Computed values

tetragonal Ce₂VZnAs₂O₂ (P-4m2, No. 115) was studied in r²SCAN, where its ΔH_f equals -2.02 eV/atom.
tetragonal Mn₃NiPt₁₂ (P4/mmm, No. 123) was studied in r2SCAN + SOC, where its magnetic polarization J (spin only) equals 0.78 T.
Within r2SCAN+U, triclinic Fr₂Pu₃O₈(TeO₃)₂ (P-1, No. 2) is found to have a width of the fully spin-polarized energy window below the VBM of 0.29 eV and a spin splitting between the conduction band edges of 0.38 eV.
Within r2SCAN+rVV10 with HSE06 band edges, SrH₂(100) (Pnma) on a C(110) (Fd-3m) substrate is found to have a valence band offset of SrH₂ with respect to C of 0.12 eV and a conduction band offset of SrH₂ with respect to C of -0.98 eV.
A substitutional Nb impurity at the Zn site in amorphous InGaZnO₄ (avg. over sites) was studied in HSE (remark: this method missed its lab check; a learned potential made the glass; only 1 of 6 sites gave a value), where its +2 → +3 charge transition level above the valence band top, atoms fixed in the relaxed structure of charge state +2 equals 0.94 eV and its vertical charge transition level below the CBM, charge +2 to +3 equals 1.84 eV.
tetragonal SrLa₂Nb₂O₉ (I4/mmm, No. 139) was studied in GGA-PBEsol, where its ΔH_f equals -3.19 eV/atom.
rhombohedral NaAgF₆ (R-3, No. 148) (under uniaxial strain of +2% in the [1-100] direction) was studied in DFT-LDA, where its energy difference ΔE with respect to the unstrained lattice equals 0.310 meV per atom and its longitudinal stress in uniaxial tension (+) or compression (−) equals 0.388 GPa.
orthorhombic antimony sulfoiodide (SbSI) (Pnma, No. 62) was studied in HSE, where its calculated energy gap equals 2.07 eV. As measured, it has a band gap of 1.9 eV (powder, room-temperature diffuse reflectance).
Within r²SCAN, hexagonal Mg₅Pd₂ (P6₃/mmc, No. 194) is found to have a ΔH_f of -0.47 eV/atom. Measurements on it find a formation enthalpy of -328 kJ/mol, or -0.485 eV/atom (Mg5Pd2 intermetallic, 298 K, solution calorimetry in liquid Al).
Within r²SCAN, orthorhombic SrScAsO (Pmc2₁, No. 26) (remark: has imaginary modes; without LO-TO splitting) is found to have a highest phonon wavenumber at q = 0 (without LO–TO splitting) of 585 cm⁻¹.
hexagonal SrTa₄O₁₁ (P6₃22, No. 182) was studied in HSE, where its optical dielectric constant equals 4.41, its refractive index equals 2.10, its optical anisotropy Δn equals 0.060, its normal-incidence reflectivity from ε_∞ equals 0.126 and its α_e equals 26.7 Å³ per formula unit.
LaLu0.5Al0.5O3/Sr0.5Pb0.5Zr0.75Ti0.25O3, coherently strained to (001)-oriented LaLu0.5Al0.5O3 was studied in a dielectric-dependent hybrid + SOC, where its valence band offset of LaLu0.5Al0.5O3 with respect to Sr0.5Pb0.5Zr0.75Ti0.25O3 equals -0.627 eV, its calculated band gap E_g of LaLu0.5Al0.5O3 equals 6.499 eV and its calculated band gap E_g of Sr₀.₅Pb₀.₅Zr₀.₇₅Ti₀.₂₅O₃ equals 3.560 eV.
Within HSE06 + SOC, electrons in K4CdAs2 (R-3m) is found to have a Seebeck coefficient S at T = 600 K and doping concentration 1e+18 cm⁻³ of -409 μV/K, a Seebeck coefficient S at T = 600 K and doping concentration 1e+19 cm⁻³ of -219 μV/K and a Seebeck coefficient S at T = 600 K and doping concentration 1e+20 cm⁻³ of -74 μV/K.
monoclinic C₁₀H₁₆BrN₃ (Cc, No. 9) was studied in r2SCAN+rVV10, where its hole effective mass at 9° from the c axis equals 8.6 m_e, its m_h* along b equals 14 m_e and its hole mass 9° off the bc-plane normal equals 17 m_e.
monoclinic Tc₂Cl₈F (C2/m, No. 12) was studied in r²SCAN, where its Néel temperature equals 105 K, its mean-field ordering temperature equals 165 K, its T_CW equals 101 K, its magnon bandwidth equals 52 meV and its speed of the fastest magnons equals 7.8 km s⁻¹.
Within HSE, the (11-20) surface of Ag2Cu5 (R-3m) (5.3 Å film) (remark: doubtful: it includes the strain energy of another functional's geometry) is found to have a specific surface energy of 1.15 J m-2.